Simulation summary

| compound | space group | experiment | theory | average volume per atom [Å^3/atom] |
|---|---|---|---|---|
| NbCr2InB4 | No. 47 | - | PET-OMat-S (machine-learned potential) | 10.5 |
| WTi | No. 131 | - | r2SCAN+SOC | 16.3 |
| LaRh | No. 63 | - | SCAN | 23.4 |
| HfMoP | P-62m | - | r²SCAN | 15.6 |
| LuCu2 | No. 74 | - | r²SCAN | 16.6 |
| RhPb2 | No. 140 | volume 21.64 Å³/atom (diffraction) | r²SCAN | 22.2 |
| Sn3PtS6Se2 | P3m1 | - | r2SCAN+D3(BJ) | 22.8 |
| CaMn3P2 | No. 12 | - | r²SCAN | 17.6 |
| LaMg3In4 | No. 123 | - | r²SCAN | 24.8 |
| Cs2KAlCl6 | No. 225 | - | r2SCAN0 | 29.8 |
| Sc10C3Sb4 | No. 139 | - | r²SCAN | 19.4 |
| Cu2Te | C2/m | - | LDA | 17.6 |